Volume, by material and method

### Yb2Ti2O7 (Fd-3m)
| source | value | notes |
|---|---|---|
| PBE0 | 11.37 Å³/atom | calculated |
| revPBE | 12.01 Å³/atom | calculated |
| DFT (PBE) | 11.77 Å³/atom | calculated |
| HSEsol | 11.11 Å³/atom | calculated |
| HSE06+D3 | 11.12 Å³/atom | calculated |
| revPBE+D3 | 11.55 Å³/atom | calculated |
| hybrid DFT (HSE06) | 11.37 Å³/atom | calculated |
| DFT (LDA) | 11.01 Å³/atom | calculated |
| experiment | 11.68 Å³/atom | diffraction |
| experiment | 11.48 Å³/atom | 293 K, diffraction |

### C5H9EuN2O8 (C2221)
| source | value | notes |
|---|---|---|
| r²SCAN+rVV10 | 10.62 Å³/atom | calculated |
| experiment | 10.75 Å³/atom | 296 K, diffraction |

### C2H3CuN4 (P21/c)
| source | value | notes |
|---|---|---|
| r²SCAN+rVV10 | 9.23 Å³/atom | calculated |
| experiment | 10.10 Å³/atom | 293 K, diffraction |

### Na2H2P2O7 (Fddd)
| source | value | notes |
|---|---|---|
| DFT (r2SCAN) | 10.99 Å³/atom | calculated |
| experiment | 11.21 Å³/atom | diffraction |

### KOsF6 (R-3)
| source | value | notes |
|---|---|---|
| DFT (PBE) | 16.82 Å³/atom | calculated |
| hybrid DFT (HSE06) | 16.16 Å³/atom | calculated |
| r²SCAN+rVV10 | 13.94 Å³/atom | calculated |
| AM05 | 16.46 Å³/atom | calculated |
| DFT (LDA) | 13.18 Å³/atom | calculated |
| DFT (r2SCAN) | 14.63 Å³/atom | calculated |
| PBE0 | 16.12 Å³/atom | calculated |
| DFT (PBEsol) | 15.02 Å³/atom | calculated |
| experiment | 15.14 Å³/atom | diffraction |

### KNbO3 (Pm)
| source | value | notes |
|---|---|---|
| PET-OMAD-S (machine-learned potential) | 12.88 Å³/atom | calculated |
| DFT (PBEsol) | 12.83 Å³/atom | calculated |
| experiment | 13.00 Å³/atom | diffraction |

### C4H16Cl2N2O10 (P21/c)
| source | value | notes |
|---|---|---|
| r²SCAN+rVV10 | 8.62 Å³/atom | calculated |
| experiment | 9.26 Å³/atom | 293 K, diffraction |

### C4H6O3 (P21/c)
| source | value | notes |
|---|---|---|
| r²SCAN+rVV10 | 7.99 Å³/atom | calculated |
| experiment | 8.72 Å³/atom | 110 K, diffraction |
| experiment | 8.87 Å³/atom | 200 K, diffraction |

### K3Mg20In14 (Pm-3m)
| source | value | notes |
|---|---|---|
| DFT (r2SCAN) | 24.96 Å³/atom | calculated |
| experiment | 25.20 Å³/atom | 293 K, diffraction |

### UB2 (P6/mmm)
| source | value | notes |
|---|---|---|
| DFT (PBEsol) | 10.73 Å³/atom | calculated |
| vdW-DF2 | 12 Å³/atom | calculated |
| revPBE+D3 | 10.55 Å³/atom | calculated |
| DFT (r2SCAN) | 11.14 Å³/atom | calculated |
| hybrid DFT (HSE06) | 11.12 Å³/atom | calculated |
| DFT (LDA) | 10.53 Å³/atom | calculated |
| SCAN | 10.66 Å³/atom | calculated |
| PBE0 | 11.15 Å³/atom | calculated |
| experiment | 11.28 Å³/atom | diffraction |

### Ba2As2S5 (Pca21)
| source | value | notes |
|---|---|---|
| r²SCAN+rVV10 | 26.47 Å³/atom | calculated |
| experiment | 26.64 Å³/atom | diffraction |

### C4H10N4O6 (P21/c)
| source | value | notes |
|---|---|---|
| r²SCAN+rVV10 | 8.37 Å³/atom | calculated |
| experiment | 8.86 Å³/atom | 80 K, diffraction |

### HfSn (P213)
| source | value | notes |
|---|---|---|
| r²SCAN+rVV10 | 22.19 Å³/atom | calculated |
| DFT (PBEsol) | 21.91 Å³/atom | calculated |
| WC | 22.18 Å³/atom | calculated |
| DFT (r2SCAN) | 22.46 Å³/atom | calculated |
| MACE-MPA-0 (machine-learned potential) | 22.66 Å³/atom | calculated |
| PET-MAD-S 1.6 (machine-learned potential) | 22.3 Å³/atom | calculated |
| experiment | 21.88 Å³/atom | diffraction |

### cubic Gd2O3
| source | value | notes |
|---|---|---|
| DFT (PBEsol) | 15.4 Å³/atom | calculated |
| PBE0 | 15.76 Å³/atom | calculated |
| DFT (LDA) | 14.98 Å³/atom | calculated |
| DFT (PBE) | 15.98 Å³/atom | calculated |
| r²SCAN+rVV10 | 15.61 Å³/atom | calculated |
| BLYP | 16.48 Å³/atom | calculated |
| revPBE | 16.29 Å³/atom | calculated |
| HSE06+D3 | 15.34 Å³/atom | calculated |
| experiment | 15.80 Å³/atom | 293 K, diffraction |
| experiment | 15.70 Å³/atom | diffraction |

### TaOI2 (C2/m)
| source | value | notes |
|---|---|---|
| r²SCAN+rVV10 | 26.85 Å³/atom | calculated |
| PET-MAD-S 1.6+D3(BJ) (machine-learned potential) | 26.64 Å³/atom | calculated |
| rev-vdW-DF2 | 26.99 Å³/atom | calculated |
| MACE-MPA-0+D3(BJ) (machine-learned potential) | 26.94 Å³/atom | calculated |
| optB86b-vdW | 26.93 Å³/atom | calculated |
| r²SCAN+D4 | 27.39 Å³/atom | calculated |
| HSE06+D3 | 25.58 Å³/atom | calculated |
| DFT (PBE) | 31.44 Å³/atom | calculated |
| experiment | 26.61 Å³/atom | 293 K, diffraction |

### NdRh2Ge2 (I4/mmm)
| source | value | notes |
|---|---|---|
| DFT (PBE) | 18.4 Å³/atom | calculated |
| DFT (PBEsol) | 17.72 Å³/atom | calculated |
| DFT (r2SCAN) | 18.07 Å³/atom | calculated |
| MACE-MPA-0 (machine-learned potential) | 18.43 Å³/atom | calculated |
| experiment | 17.87 Å³/atom | diffraction |